Calculations on MgCaPH (space group R-3m, no. 166) with GGA-PBEsol yield a density of 2.210 g cm⁻³, an average nearest-neighbor distance of 2.259 Å, an a-axis lattice constant of 4.181 Å, a lattice parameter c of 28.70 Å and a mean distance between the Mg site and its first-shell neighbors of 1.903 Å. Calculations on HfZrMoAu (space group P4mm) with r²SCAN yield a density of 12.32 g cm⁻³, an average nearest-neighbor distance of 2.877 Å, an a-axis lattice constant of 3.398 Å, a lattice parameter c of 6.568 Å and an average distance from the Au site to its 8 nearest neighbors of 2.968 Å. Calculations on CoNdAsO (space group P4/nmm, no. 129) with r²SCAN yield a density of 7.38 g cm⁻³, an E_compound − E_competing phases of -36 meV per atom and a Fermi-level density of states of 0.23 per eV per atom. With r2SCAN+rVV10, we obtain for In2HgCu2S5 (space group Cm, no. 8) a density of 5.46 g cm⁻³, an E_compound − E_competing phases of 15 meV per atom, a cohesive energy E_c of 3.51 eV atom⁻¹ and a Fermi-level density of states of 0.00 per eV per atom. With r²SCAN, we obtain for Co2SrAs2 (space group I4/mmm, no. 139) a density of 6.525 g cm⁻³, an average nearest-neighbor distance of 2.502 Å, an a-axis lattice constant of 3.986 Å, a lattice parameter c of 11.38 Å and an average distance from the As site to its 4 nearest neighbors of 2.307 Å. Experiment gives it a = 3.947, c = 11.801 Å (295 K, laboratory powder X-ray diffraction). Calculations on SrIrF5 (space group C2/c) with r²SCAN yield a density of 5.32 g cm⁻³. With GGA-PBEsol, we obtain for Ga2V6C (space group Immm, no. 71) a density of 6.751 g cm⁻³, an average nearest-neighbor distance of 2.139 Å, a lattice parameter c of 6.868 Å and an average distance from the Ga site to its 12 nearest neighbors of 2.726 Å. Calculations on TiCr2Ir3 (space group I41/amd) with r²SCAN yield a density of 14.34 g cm⁻³, an E_compound − E_competing phases of 125 meV per atom, a cohesive energy E_c of 5.90 eV atom⁻¹ and a Fermi-level density of states of 0.81 per eV per atom. Calculations on Hg2TlI (space group Cmcm) with r2SCAN+rVV10 yield a density of 9.24 g cm⁻³ and a cohesive energy E_c of 1.63 eV atom⁻¹. With GGA-PBEsol, we obtain for RhMn (space group Pm-3m, no. 221) a density of 9.829 g cm⁻³, an average nearest-neighbor distance of 2.587 Å, an a-axis lattice constant of 2.988 Å and a mean distance between the Mn site and its first-shell neighbors of 2.705 Å. As measured, it has a = 3.051 Å (CsCl type (B2), X-ray diffraction). With r²SCAN, we obtain for NbScLu2O7 (space group Cm, no. 8) a density of 5.917 g cm⁻³, an average nearest-neighbor distance of 1.962 Å, an a-axis lattice constant of 6.738 Å, a cell length b of 9.325 Å, a lattice parameter c of 5.444 Å and an angle β between the conventional lattice vectors a and c of 100.3 deg. With r²SCAN, we obtain for Ca2BiO6As (space group Cmc21, no. 36) a density of 5.21 g cm⁻³, an E_compound − E_competing phases of -28 meV per atom and a cohesive energy E_c of 4.92 eV atom⁻¹. Calculations on amorphous Sb55As9Se19Te17 with r2SCAN+rVV10 (remark: a learned potential made the glass) yield a density of 5.742 g cm⁻³, an elastic modulus (E) of 23.125 GPa, an average CN of 2.813, a mean bond distance of 2.794 Å and an E_form of 0.007 eV atom⁻¹. With r²SCAN, we obtain for CaKHF2 (space group Pnma, no. 62) a density of 2.33 g cm⁻³, an E_compound − E_competing phases of 22 meV per atom and a cohesive energy E_c of 4.05 eV atom⁻¹. Calculations on a-Si0.8Sr0.12Ca0.08O1.8 with r2SCAN+rVV10 (remark: a learned potential made the glass) yield a density of 2.67 g cm⁻³. With r²SCAN, we obtain for B32Co31Fe37 amorphous alloy (remark: a learned potential made the glass) a density of 7.50 g cm⁻³. Calculations on Sr12Lu23SbO48 (space group Cm) with r²SCAN yield a density of 8.34 g cm⁻³, an E_compound − E_competing phases of 52 meV per atom and a cohesive energy E_c of 6.62 eV atom⁻¹. With r²SCAN, we obtain for ZrTa2C2 (space group R-3m) a density of 11.73 g cm⁻³, an E_compound − E_competing phases of -9 meV per atom, a cohesive energy E_c of 8.20 eV atom⁻¹ and a Fermi-level density of states of 0.19 per eV per atom. Calculations on W2Sr3N6 (space group I4/mmm, no. 139) with r²SCAN yield a density of 7.226 g cm⁻³, an average nearest-neighbor distance of 2.119 Å, an a-axis lattice constant of 3.956 Å, a lattice parameter c of 20.99 Å and a mean distance between the Sr site and its first-shell neighbors of 2.672 Å. With LDA, we obtain for Be2IrTi (space group Fm-3m, no. 225) a density of 9.86 g cm⁻³, an E_compound − E_competing phases of 132 meV per atom and a Fermi-level density of states of 0.32 per eV per atom. Calculations on ZrHfPb2F12 (space group C222, no. 21) with HSE06 yield a density of 6.670 g cm⁻³, an average nearest-neighbor distance of 2.122 Å, an a-axis lattice constant of 7.539 Å, a cell length b of 11.14 Å, a lattice parameter c of 5.407 Å and an average distance from the Pb site to its 10 nearest neighbors of 2.700 Å. With r²SCAN, we obtain for IrRh2Zr3 (space group Cmmm, no. 65) a density of 10.5 g cm⁻³. With r2SCAN+rVV10, we obtain for Cd4SeS3 (space group Pmn21, no. 31) a density of 5.02 g cm⁻³, an E_compound − E_competing phases of 2 meV per atom and a cohesive energy E_c of 2.93 eV atom⁻¹. With r²SCAN, we obtain for MnSiP5 (space group Cm, no. 8) a density of 3.74 g cm⁻³, an E_compound − E_competing phases of 32 meV per atom and a cohesive energy E_c of 3.81 eV atom⁻¹. Calculations on a-HfO2-Al2O3-SiO2 (26.7 mol% SiO2 and 21.2 mol% Al2O3, balance HfO2) with r2SCAN+rVV10 (remark: a learned potential made the glass) yield a density of 5.956 g cm⁻³, an elastic modulus (E) of 123.929 GPa, an average cation coordination number of 5.207, a mean bond distance of 1.940 Å and an E_form of -3.357 eV atom⁻¹. With r²SCAN, we obtain for LiNb13O33 (space group C2/m) a density of 4.37 g cm⁻³, an E_compound − E_competing phases of 22 meV per atom and a cohesive energy E_c of 6.67 eV atom⁻¹. Calculations on Al2SbAs (space group Cmmm, no. 65) ((3,3) superlattice) with HSE06 yield a density of 3.824 g cm⁻³, an average nearest-neighbor distance of 2.523 Å, an a-axis lattice constant of 10.08 Å, a cell length b of 10.24 Å, a lattice parameter c of 12.65 Å and an average distance from As to its 4 nearest neighbors of 2.488 Å. Calculations on orthorhombic GeS with r2SCAN+rVV10 yield a density of 4.142 g cm⁻³, an average nearest-neighbor distance of 2.423 Å, an a-axis lattice constant of 10.56 Å, a cell length b of 3.603 Å, a lattice parameter c of 4.414 Å and an average distance from Ge to its 3 nearest neighbors of 2.428 Å. Measurements on it find a density of 4.2 g/cm³ (orthorhombic, B16 type) and a = 10.481, b = 3.646, c = 4.299 Å (diffraction, on the paper's own axes). Calculations on Fe20Mg3B6 (space group Fm-3m, no. 225) with r²SCAN yield a density of 6.64 g cm⁻³, an E_compound − E_competing phases of 44 meV per atom, a cohesive energy E_c of 4.78 eV atom⁻¹ and a Fermi-level density of states of 0.39 per eV per atom. With r2SCAN+rVV10, we obtain for amorphous Hf50Al39Si11 oxide (remark: a learned potential made the glass) a density of 6.55 g cm⁻³. With a learned potential, we obtain for amorphous Si50Sr41Ti9 oxide a density of 3.427 g cm⁻³, a number density of atoms of 67.048 atoms/nm³ and an average cation coordination number of 5.344. Calculations on Mo2ZrO7 (space group P21/c, no. 14) with r2SCAN+rVV10 yield a density of 5.60 g cm⁻³, an E_compound − E_competing phases of 40 meV per atom, a cohesive energy E_c of 6.38 eV atom⁻¹ and a Fermi-level density of states of 0.19 per eV per atom.